DFT results

eta-Mn3N2 in I4/mmm, -2.4% uniaxial strain along [001], other dimensions held
functional: DFT-LDA
electronic density of states near the Fermi level (within about 0.4 eV): 0.473 states/eV per atom
largest local magnetic moment (spin contribution): 3.443 Bohr magnetons
measured: unstrained Mn3N2 (I4/mmm): ordered moment = 3.4 μB (for Mn, 11 K, neutron powder diffraction)